Calculated properties

Within HSE, Sc2ZnGeN4 in I-4 is found to have a calculated smallest valence-to-conduction band gap at the same k-point of 4.197 eV.
In5AlN6 in P3m1 was studied in HSE, where its calculated smallest valence-to-conduction band gap at the same k-point equals 1.045 eV.
Within HISS+SOC, the (11-20) surface of Ga5N2P2Sb in R3m (3.6 Å film) is found to have a calculated smallest valence-to-conduction band gap at the same k-point of 2.777 eV.
Cd4Hg2S3TeSe2 in Cm was studied in evGW0@r²SCAN, where its calculated smallest valence-to-conduction band gap at the same k-point equals 0.790 eV.
C7H3BrN4 in P21 (at 1.5 GPa) was studied in RS-DDH, where its calculated smallest valence-to-conduction band gap at the same k-point equals 4.792 eV.
Within M11, Ag2Se (silver selenide) in Pn-3m is found to have a calculated smallest valence-to-conduction band gap at the same k-point of 7.530 eV. In experiments on Ag2Se (P212121), the band gap is 0.2 eV (polycrystal).
Within HSE, Fr2SnH6 in P-3m1 is found to have a calculated smallest valence-to-conduction band gap at the same k-point of 2.324 eV, a polycrystalline shear modulus in the Voigt-Reuss-Hill approximation of 8.20 GPa, a VRH Young's modulus of 20.32 GPa, a C11 of 33.50 GPa, a C12 of 10.49 GPa and a C13 of 6.37 GPa.
Within r²SCAN+D3(BJ), OF2 (oxygen difluoride) in Pnma is found to have a calculated smallest valence-to-conduction band gap at the same k-point of 3.224 eV.
Within HSE, Al4GeHfO10 in Amm2 is found to have a calculated smallest valence-to-conduction band gap at the same k-point of 5.948 eV.
Within HSE, the (100) surface of Zn5S4Se in I-4m2 (7.7 Å film) is found to have a calculated smallest valence-to-conduction band gap at the same k-point of 3.406 eV.
Within GGA-PBEsol, HgZn3Se4 in P3m1 (on the lattice of HgZn3S4) is found to have a calculated smallest valence-to-conduction band gap at the same k-point of 0.594 eV.
Within HSE, CdHgTe2 in Pmn21 is found to have a calculated smallest valence-to-conduction band gap at the same k-point of 0.671 eV.